Simulation summary

compound, space group, theory, remark, E_f [eV atom⁻¹], experiment
Pd6Cu2Au, Fmmm, DFT-r2SCAN, -, -0.07, -
Ba3Yb2O5Cl2, I4/mmm, DFT-r2SCAN, -, -3.17, -
ScAuZnGa, F-43m, DFT-r2SCAN, -, -0.50, -
In2Al3As4P, R3m, optB88-vdW, doubtful: it includes the strain energy of another functional's geometry, -0.41, -
AgGaTe2, I-42d, MS2, -, -0.24, formation enthalpy -140.2 kJ/mol
rutile GeO2, P42/mnm, DFT-r2SCAN, -, -1.82, formation enthalpy -580.1 kJ/mol (298.15 K)
U3ScSb5, P63/mcm, r2SCAN+rVV10, -, -0.77, -
MnIrNiAl, Pmmm, rMS-RPBEl, doubtful: it includes the strain energy of another functional's geometry, -0.56, -
BaRh3B2, P6/mmm, DFT-r2SCAN, -, -0.48, -
HfIrGa, Pnma, DFT-r2SCAN, -, -0.88, -
Zr4RuPd, P4/mmm, DFT-r2SCAN, -, -0.48, -
MgBeS2, I-42d, r2SCANh, -, -1.41, -